formula & space group & experimental value & method & remark & Curie–Weiss temperature [K] \\
\hline
Ni$_{3}$(SeO$_{3}$)$_{3}$·H$_{2}$O & P$\bar{1}$, no. 2 & Curie-Weiss temperature -85 K (from a fit above 100 K, by magnetic susceptibility) & r2SCAN+U & - & -44 \\
Sr$_{3}$CoTa$_{2}$O$_{9}$ & P$\bar{3}$m1, no. 164 & - & r2SCAN+U & - & -3.3 \\
YCo$_{2}$In$_{5}$ & Immm, no. 71 & - & r2SCAN & - & 86 \\
Sr$_{5}$Ir$_{3}$O$_{12}$ & P$\bar{6}$2m, no. 189 & - & r2SCAN & - & -92 \\
Co3PtAl4 & P4/mmm & - & r2SCAN & - & 176 \\
KYFeCl$_{6}$ & C2, no. 5 & - & r2SCAN+U+rVV10 & - & -0.74 \\
Y4Co3C5 & C2/m & - & r2SCAN & - & 51 \\
LaCrWO6 & P-31c & - & r2SCAN+U & - & 16 \\
CrTa2F12 & P-1 & - & r2SCAN+U+rVV10 & - & 0.35 \\
YCrCl$_{6}$ & C2, no. 5 & - & r2SCAN+U+rVV10 & - & 1.3 \\
Hf$_{2}$V$_{3}$Al & R$\bar{3}$m, no. 166 & - & r2SCAN & - & -27 \\
Ti$_{2}$NiZn$_{3}$ & P6/mmm, no. 191 & - & r2SCAN & - & 122 \\
strontium iron niobate & P2$_{1}$/c, no. 14 & - & r2SCAN & - & -154 \\
ordered Rb$_{0.5}$K$_{0.5}$FeCl$_{4}$ & C2/m, no. 12 & - & r2SCAN+U+rVV10 & - & -2.1 \\
Na$_{2}$TlMnF$_{8}$ & C2/m, no. 12 & - & r2SCAN+U & - & -0.64 \\
Sr2Mn(BO3)2 & R-3m & - & r2SCAN+U & - & -37 \\
BaMn$_{3}$(CO$_{3}$)$_{4}$ & R32, no. 155 & - & r2SCAN+U & - & -13 \\
NaTi$_{5}$Se$_{8}$ & C2/m, no. 12 & - & r2SCAN & - & 395 \\
Na2Mn3O7 & P-1 & - & r2SCAN+U & - & 51 \\
Sr2NiUO6 & P21/c & - & r2SCAN+U & - & 20 \\
Fe$_{2}$F$_{5}$·2H$_{2}$O & C2/c, no. 15 & Fe2F5(H2O)2 (Imma): Curie-Weiss temperature -179 K (powder, magnetic susceptibility) & r2SCAN+U & - & -255 \\
C$_{16}$H$_{20}$Br$_{6}$N$_{6}$O$_{2}$Re & P$\bar{1}$, no. 2 & - & r2SCAN+rVV10 & - & 1.1 \\
C$_{4}$H$_{8}$CrO$_{5}$ & C2/c, no. 15 & - & r2SCAN+U+rVV10 & - & -2160 \\
BaAg$_{2}$NiF$_{6}$ & P2$_{1}$/c, no. 14 & - & r2SCAN+U & - & -0.51 \\
rhombohedral NaRuF₆ & No. 148 & - & r2SCAN & - & -7.8 \\
LiIrF$_{5}$ & C2/c, no. 15 & - & r2SCAN & Some of its fitted couplings may be false, so none of these values can be relied on & -5.8 \\
MnScInS$_{3}$ & Cmcm, no. 63 & - & r2SCAN & - & -431 \\
Ra$_{2}$NbMoO$_{6}$ & Fm$\bar{3}$m, no. 225 & - & r2SCAN & - & -712 \\
Cs3MnS3 & Cmce & - & r2SCAN & - & -498 \\
Na$_{4}$AgTeO$_{6}$ & C2/c, no. 15 & - & r2SCAN & - & 2.1 \\